Calculated properties

r2SCAN+rVV10 shifted to the HSE06 gap predicts that triclinic C30H22N2O2S4 (No. 2) has a calculated offset of the absorption onset above the band gap of 0.02 eV, a direct-transition absorption onset at α = 10 × 10⁴ cm⁻¹ of 2.21 eV, a coefficient of direct absorption for 589 nm light of 0.48 per μm and a theoretical maximum power conversion efficiency of a 0.5 μm thick solar cell from direct absorption of 17.9 %. HSE06 predicts that Li substituting for Cu in Pt2CuZn (P4/mmm) (1 in 8) has an electronic DOS in a window of about ±0.4 eV centered on the Fermi energy of 0.282 states/eV per atom. WC predicts that trigonal Ti3CrAl2C2 (No. 156) (remark: doubtful: the average over energy may be far from the value at the Fermi level itself, and can even change the other way) has an electronic DOS in a window of about ±0.2 eV centered on the Fermi energy of 0.442 states/eV per atom. HSE06 + SOC predicts that Ag2SnTe3 (Cmc21) has an a-axis electrical conductivity per relaxation time σ/τ of the undoped material at 300 K of 0.00044 ×10¹⁸ per Ω m s, an a-axis electrical conductivity per relaxation time σ/τ of the undoped material at 600 K of 0.046 ×10¹⁸ per Ω m s, an a-axis electrical conductivity per relaxation time σ/τ of the undoped material at 900 K of 0.24 ×10¹⁸ per Ω m s, an intrinsic electrical conductivity in the b direction divided by the relaxation time at 300 K of 0.00057 ×10¹⁸ per Ω m s, an intrinsic electrical conductivity in the b direction divided by the relaxation time at 600 K of 0.056 ×10¹⁸ per Ω m s and an intrinsic electrical conductivity in the b direction divided by the relaxation time at 900 K of 0.32 ×10¹⁸ per Ω m s. HSE06 gives a defect pair of lithium substituting for gallium and beryllium substituting for gallium in β-gallium oxide (remark: the host may rearrange around Be_Ga–Li_Ga(+2); shallow levels aren't counted) a highest stable charge state of 2 e. r2SCAN shifted to the HSE06 gap predicts that triclinic Sr4TiN4 (No. 2) has a static index of refraction (electronic only) of 2.38, a high-frequency dielectric constant of 5.69, a 589 nm refractive index of 2.62, a long-wavelength birefringence of 0.073, a birefringence value (Δn) at λ = 589 nm of 0.151 and a direct-transition absorption onset at α = 1 × 10⁴ cm⁻¹ of 2.34 eV. r2SCAN predicts that the (14-50) surface of Mn4Co3 (R-3) has a work function of 4.48 eV. r2SCAN+rVV10 predicts that CoPt(001) [P4/mmm] on a NiSi(001) [Pnma] substrate has a work of separation (WoS) of 4.19 J m⁻², a shortest nearest-neighbour distance across the interface of 2.20 Å and a contact potential across the interface of -0.19 eV. PBEsol gives sinoite (disilicon dinitride oxide) an average volume per atom of 12.0 Å³ per atom. In experiments on it, the volume is 11.76 Å³/atom (diffraction). r2SCAN gives orthorhombic ScZr2Ir (No. 71) a principal component of the electric field gradient at the scandium site of -2.12 ×10²¹ V/m², an electric field gradient asymmetry η at the scandium nucleus of 0.77, an abs(C_Q) for Sc of 11.3 MHz, a highest Sc NQR frequency of 2.26 MHz, a principal component of the electric field gradient at the zirconium site of 10.0 ×10²¹ V/m² and an electric field gradient asymmetry η at the zirconium nucleus of 0.33. r2SCAN gives tetragonal TiNb2Mn3 (No. 123) an average volume per atom of 13.8 Å³ per atom. r2SCAN predicts that monoclinic BaMnSi2S6 (No. 15) has a one-dimensional r.m.s. amplitude of vibration of barium atoms at 0 K of 0.044 Å, a one-dimensional r.m.s. amplitude of vibration of manganese atoms at 0 K of 0.055 Å, a one-dimensional r.m.s. amplitude of vibration of silicon atoms at 0 K of 0.049 Å and a one-dimensional r.m.s. amplitude of vibration of sulfur atoms at 0 K of 0.055 Å.